Calculated properties

When RePd12 in Im-3 is calculated with GFN1-xTB (tight binding) (remark: without LO-TO splitting), the ω_max(Γ) is 188 cm⁻¹. When fluorite-type lutetium dihydride in Fm-3m (shear strain of +4.5% between the [001] and [110] directions) is calculated with HSE (remark: without LO-TO splitting), the ω_max(Γ) is 1235 cm⁻¹. Measurements on unstrained LuH2 (Fm-3m) find a highest zone-centre phonon of 1200 cm⁻¹ (powder, Raman spectroscopy). We ran HSE on the cesium fluoride CsF2 in I4/mmm (remark: without LO-TO splitting) and found that its ω_max(Γ) is 306 cm⁻¹. When C26H17F2NO4 in P-1 (at 4 GPa) is calculated with r2SCAN+D3(BJ) (remark: without LO-TO splitting), the ω_max(Γ) is 3308 cm⁻¹. We ran PET-OMat-S (machine-learned potential) on Ni3Sb in I4/mmm (remark: without LO-TO splitting) and found that its ω_max(Γ) is 239 cm⁻¹. We ran r2SCAN+U on SrLaMnTaO6 in Pc (remark: without LO-TO splitting) and found that its ω_max(Γ) is 758 cm⁻¹. We ran HSE on C15 NbCo2 (ε_biax = +2% in the (001) plane) (remark: without LO-TO splitting) and found that its ω_max(Γ) is 373 cm⁻¹. When the potassium sodium aluminum germanide KNaAl2Ge2 in P4mm (pressurized to 2 GPa) is calculated with r²SCAN (remark: without LO-TO splitting), the ω_max(Γ) is 349 cm⁻¹. We ran PET-OMat-S (machine-learned potential) on Cd3ZnSe2Te2 in R3m (remark: without LO-TO splitting) and found that its ω_max(Γ) is 183 cm⁻¹. We ran SevenNet-l3i5 (machine-learned potential) on intermetallic Mo2CoAl3 in R-3m (remark: without LO-TO splitting) and found that its ω_max(Γ) is 574 cm⁻¹. When TaNb3C2Sb2 in P3m1 is calculated with GGA-PBEsol (remark: without LO-TO splitting), the ω_max(Γ) is 627 cm⁻¹. We ran LAK on CsCl-type cesium iodide (remark: without LO-TO splitting) and found that its ω_max(Γ) is 61 cm⁻¹. Measurements on it find a highest zone-centre phonon of 63.7 cm⁻¹ (give or take 1.7).